According to r2SCAN+D3(BJ), WSSe (P3m1) (-0.75% biaxial strain in the (0001) plane) has an atomic volume of 19.0 Å^3/atom.
At the DFT (r2SCAN) level, α-PbO2-type tin dioxide shows an atomic volume of 11.9 Å^3/atom. In experiments on SnO2 (P42/mnm), the volume is 11.92 Å³/atom (diffraction).